BiPtSe in P2₁3 by HSE06 hybrid DFT → computed E_gap with SO coupling 0.00 eV [measured: BiPtSe (pyrite type): band gap = 0 eV (a metal, no gap)]
V5FeRu4 in P4/mmm by r2SCAN meta-GGA → volume per atom 13 Å³/atom
NbAl2 in Cmmm by r2SCAN meta-GGA → second-order elastic constant C11 237 GPa, second-order elastic constant C12 68.9 GPa, second-order elastic constant C13 99.2 GPa, second-order elastic constant C22 229 GPa, second-order elastic constant C23 93.0 GPa, second-order elastic constant C33 238 GPa
C₈H₈O₆Zn in C2/c by r²SCAN+rVV10 → electric field gradient (EFG) Vzz at zinc nuclei 8.13 ×10²¹ V/m², electric field gradient asymmetry η at the zinc nucleus 0.05, abs(CQ) for Zn 24.0 MHz, highest-frequency Zn NQR line 7.19 MHz
Ni7Zn3 in C2/m by r2SCAN meta-GGA → density of states at the Fermi energy 0.60 per eV per atom
RhPd₃Pt₂ in P4/mmm by r2SCAN meta-GGA → unscreened free-carrier plasma energy ħω_p 6.63 eV, smallest eigenvalue of the unscreened plasma frequency tensor 6.05 eV, plasmonic FOM (−Re ε/Im ε) at 633 nm 1.0, solar absorptance of an opaque sample 21 %, daylight transmission at 10 nm thickness 18 %, width of the photon-energy range with hyperbolic dispersion 0.00 eV
MnMo₇ in P4/mmm by PBEsol+DMFT → largest screened d-shell local moment in the paramagnetic phase 1.457 μB, maximum instantaneous local moment of a d shell 2.463 μB, quasiparticle mass renormalization 1.790
α′-Ga₂S₃ in Cc by r2SCAN meta-GGA → mean onsite force constant of the gallium atoms 184 N/m, mean onsite force constant of the sulfur atoms 154 N/m
Tl2GeIBr3 in I4mm by r²SCAN+rVV10 shifted to the HSE06 gap → n⊥c (λ = 589 nm) 2.68, refractive index nc at 589 nm 2.75
MgPt₂Si₂ in C2/m by r2SCAN meta-GGA → density of states at the Fermi energy 0.26 per eV per atom
α-cristobalite SiO₂ by r2SCAN meta-GGA → root-mean-square displacement of silicon along the c axis at 298 K 0.088 angstrom, rms vibrational amplitude of silicon in a direction perpendicular to c at 298 K 0.086 angstrom, root-mean-square displacement of oxygen along the c axis at 298 K 0.116 angstrom, rms vibrational amplitude of oxygen in a direction perpendicular to c at 298 K 0.130 angstrom
Pt8Cu3B2 in C2/m by r2SCAN meta-GGA → first-neighbor distance r(Pt–B) 2.03 angstrom, first-neighbor distance r(Pt–Cu) 2.59 angstrom
Ir2PdZn4 in I4/mmm by r2SCAN meta-GGA → reflectance dip wavelength 410 nm, reflectance at the dip 43 %
SrCaMg in P4/nmm by r2SCAN meta-GGA → density of states at the Fermi energy 1.02 per eV per atom
LiCaVF₆ in P312, 300 K by r²SCAN+U → lattice component of thermal conductivity (κl) 3.3 W m⁻¹ K⁻¹, isotopically pure lattice thermal conductivity 3.3 W m⁻¹ K⁻¹, lattice thermal conductivity κL for 100 nm grains 2.8 W m⁻¹ K⁻¹, lattice heat diffusivity 1.2 mm²/s, isochoric heat capacity per unit volume 2.81 MJ/(m³ K), heat-capacity-weighted anharmonic linewidth (% of frequency) 5.6
C10H26Cl2N6NiO8 in P-1 by r²SCAN+rVV10 → abs(CQ) for Cl 4.10 MHz, highest-frequency Cl NQR line 2.32 MHz
Ni3Co3S8 in R-3m by r2SCAN meta-GGA → optical absorption per unit volume of a small spherical particle in water between 400 and 700 nm 17 μm²/μm³, optical absorption per unit volume of a small spherical particle in water between 700 and 1350 nm 5.6 μm²/μm³
ScTiCu₄ZnAl in P4/mmm by r2SCAN meta-GGA → average Bader charge of Sc 1.51 e, average Bader charge of Ti 1.35 e, average Bader charge of Cu -0.90 e, average Bader charge of Zn -0.07 e, average Bader charge of Al 0.82 e
NiIr in P-6m2 by r2SCAN meta-GGA → volume per atom 13 Å³/atom
Cd₂BeO₃ in Cmc2₁, beryllium self-interstitial by HSE06 hybrid DFT (remark: further charges may be stable) → double donor level (+2/+1) above Ev 2.03 eV, double donor level (+2/+1) below Ec 0.12 eV, donor level (+1/0) above Ev 2.12 eV, donor level (+1/0) below Ec 0.03 eV
Fe₅Ga in Cmmm, +0.8% (001) biaxial strain by DFT (PBEsol) → minimum optical phonon frequency ω_min at the Γ point (imaginary modes negative) 91.19 cm⁻¹
ZrNbCo in Fmmm by r2SCAN meta-GGA → plasma frequency 3.20 eV, √⟨v_F²⟩ 2.64 ×10⁵ m/s, product of electrical resistivity ρ and carrier mean free path λ 14.0 ×10⁻¹⁶ Ω m², ωp,min 2.88 eV, largest intraband plasma frequency 3.51 eV, ρλ along the most favorable axis 11.8 ×10⁻¹⁶ Ω m²
GdZnIn in P63/mmc, (10-10) surface, ending in half a plane of Gd over ZnIn by r2SCAN meta-GGA → E_vac − EF 3.3 eV
Bi₂₄V₂O₄₁ in P222 by r2SCAN meta-GGA → total magnetic moment per atom 0.0 μB per atom
Ni₆GaGe in Fm-3m by r2SCAN meta-GGA → first-neighbor distance r(Ni–Ga) 2.50 angstrom, first-neighbor distance r(Ni–Ge) 2.50 angstrom, NN Ni–Ni separation 2.50 angstrom
SrIrIn₃Ga in Pmma by r2SCAN meta-GGA → imaginary dielectric function ε2 (interband only) at 0.5 eV 20, imaginary dielectric function ε2 (interband only) at 0.75 eV 26, imaginary dielectric function ε2 (interband only) at 1 eV 22, imaginary dielectric function ε2 (interband only) at 1.25 eV 26, imaginary dielectric function ε2 (interband only) at 1.5 eV 33, imaginary dielectric function ε2 (interband only) at 2 eV 29
monoclinic HfO2 in P21/c, +3.38% shear strain between [001] and [010] by r2SCAN meta-GGA → computed direct gap Eg,dir 4.678 eV [measured: unstrained HfO2 (monoclinic, P21/c): smallest direct gap = 5.61 eV (powder, 300 K, diffuse reflectance)]
CoRuIr₂ in I4/mmm, Ir-193 Moessbauer spectrometry by r2SCAN meta-GGA → δIS (Ir, rel. to Ir metal) 0.81 mm/s
(NH₄)₂Co(H₂P₂O₇)₂·2H₂O in P-1 by r²SCAN+U+rVV10 → volume per atom 9 Å³/atom [measured: volume = 9.77 Å³/atom (301 K, diffraction)]
Ba₂Sr₃CaS₆ in C2/m by r²SCAN+SOC → valence-band spin-orbit splitting ΔSO 0.12 eV, SOC-induced valence-band spin splitting 0.00 meV, spin-splitting parameter α of the valence band 0.00 eV Å, spin splitting ΔCB 0.00 meV, conduction-band spin-splitting constant α 0.00 eV Å
ZnBeGe₂N₄ in I-4, missing germanium atom, Wyckoff position 2d (0, 0.5, 0.75) by r²SCAN with HSE06 band edges (remark: further charges may be stable) → full width at half maximum of the emission band at 300 K for electron capture at charge +1 0.63 eV
Tl2MnGaSe4 in I-4 by r²SCAN+rVV10 shifted to the HSE06 gap → long-wavelength refractive index 3.52, high-frequency dielectric constant 12.4, index of refraction n for 589 nm light 3.00, long-wavelength Δn 0.783, birefringence at a wavelength of 589 nm 0.315, direct optical absorption onset E_onset at 1 μm⁻¹ 0.80 eV